Calculated properties

Task: estimate the hybrid DFT (HSE06) result for Au2CdSiSe2Te2 in C2.
Answer: calculated band gap Eg 1.3 eV

Task: estimate the r2SCAN+rVV10 result for RbYHgS3 in Cmcm.
Answer: mean atomic volume 27 A^3/atom

Q: What does r2SCAN+rVV10 give for Cr5B3(112) [I4/mcm]/Li3As(10-10) [P6_3/mmc], fit 2 (remark: this method failed a lab check: work of separation)?
A: The work of separation is 2.04 J/m^2.

Task: estimate the DFT (r2SCAN) result for the 6H-SiC(0001)/ScCo interface.
Answer: interfacial energy 1.56 J/m^2

Q: What does DFT (r2SCAN) give for Y2MnFeO6 in P2_1/c?
A: The ρ_calc is 5.69 g cm⁻³ and the ΔE vs. competing phases is 6 meV per atom.

Task: estimate the r2SCAN+rVV10 result for CdIn2Po4 in I-4.
Answer: magnetization M 0.0 μB/atom

Task: estimate the r2SCAN+rVV10 result for GeSe(100) [Pnma]/InSb(110) [F-43m].
Answer: work of separation 0.273 J/m^2, shortest interatomic distance across the interface 3.14 Å and interface dipole potential 0.246 eV

Task: estimate the the Boltzmann equation for a metal (r2SCAN, scaled by Ziman's formula, with PBEsol's spin-orbit correction) result for rock-salt tantalum(IV) carbide in Fm-3m.
Answer: phonon contribution to the resistivity at 77 K from Ziman's formula with the r2SCAN functional and any spin-orbit coupling (SOC) correction 3.29 μΩ-cm

Task: estimate the r2SCAN+U result for CrZrSbO6 in P4_2nm.
Answer: per-atom electron population of the occupied Sb(5p) states 1.0, VBM-referenced center of mass of the occupied Sb 5p partial DOS -5.33 eV, per-atom electron population of the occupied O(2p) states 5.0 and VBM-referenced center of mass of the occupied O 2p partial DOS -3.03 eV

Q: What does r2SCAN+rVV10 give for Rb3Sr2NbO6 in C2/m?
A: The ρ_calc is 5.01 g cm⁻³, the ΔE vs. competing phases is 27 meV per atom and the cohesive energy of the solid is 5.10 eV atom⁻¹.

Task: estimate the r2SCAN+U+rVV10 result for KCuInCl6 in C2.
Answer: saturation magnetization 0.048 T

Q: What does PBEsol+DMFT give for LaCo2SnSi in I4mm?
A: The maximum dynamically screened moment of a d shell in the paramagnetic state is 0.241 μ_B, the largest instantaneous d-electron local moment is 1.420 μ_B and the quasiparticle mass enhancement is 1.363.

Task: estimate the hybrid DFT (HSE06) result for Se vacancy in MgCdTeSe in R3m (remark: further charges may be stable).
Answer: E(+2/0) - E_VBM 0.74 eV and E_CBM - E(+2/0) 1.09 eV

Task: estimate the hybrid DFT (HSE06) result for Na2Ce3Br8 in P1.
Answer: max abs(m) in Ce atomic spheres 1.44 μ_B

Q: What does DFT (r2SCAN) give for YAlWO6 in P-31c?
A: The u_rms,∥c(Y, 298 K) is 0.064 Å, the rms vibrational amplitude of yttrium in a direction perpendicular to c at 298 K is 0.081 Å, the u_rms,∥c(Al, 298 K) is 0.077 Å, the rms vibrational amplitude of aluminum in a direction perpendicular to c at 298 K is 0.062 Å, the u_rms,∥c(W, 298 K) is 0.070 Å and the rms vibrational amplitude of tungsten in a direction perpendicular to c at 298 K is 0.055 Å.

Task: estimate the HSE06 with spin–orbit coupling result for TlPt2Se3 in P-3m1.
Answer: σ/τ (undoped, 600 K) 0.0019 ×10¹⁸ per Ω m s and σ/τ (undoped, 900 K) 0.070 ×10¹⁸ per Ω m s

Task: estimate the DFT (r2SCAN) result for BiGa2RuO8 in Cmmm.
Answer: Ru spin moment magnitude (with SOC) 0.55 μ_B

Q: What does DFT (r2SCAN) give for Cu3TaTeSe3 in R3m?
A: The electron effective mass in the ab plane is 1.1 m_0 and the electron effective mass along c is 1.1 m_0.

Task: estimate the hybrid DFT (HSE06) result for Sr3Cu2Sc2O5S2 in I4/mmm (at the r²SCAN equilibrium geometry).
Answer: calculated minimum direct band gap 3.10 eV
When it is measured, the optical gap is 3.1 eV (at an unstated temperature).

Task: estimate the DFT (r2SCAN) result for TiNbP in Pnma.
Answer: elastic modulus c11 315 GPa, elastic modulus c12 131 GPa, elastic modulus c13 91.2 GPa, elastic modulus c22 291 GPa, elastic modulus c23 123 GPa and elastic modulus c33 352 GPa

Q: What does BEEF-vdW give for NaAuS2 in P4/mbm?
A: The effective mass of electrons is 0.73 m_0.

Q: What does PET-MAD (a learned potential that was trained on r2SCAN), at its own relaxed structure and not DFT's give for trigonal antimony(III) iodide?
A: The formation enthalpy is -0.4 eV atom⁻¹.
Measurements on SbI3 (R-3) find a formation enthalpy of -23 kcal/mol (BiI3 type, 298 K).

Q: What does DFT (r2SCAN) give for LaIrGaN in P4/nmm?
A: The bulk elastic modulus is 141 GPa.

Q: What does DFT (r2SCAN) give for K3ScSi2O7 in P63/mmc?
A: The effective mass of electrons is 0.66 m_0.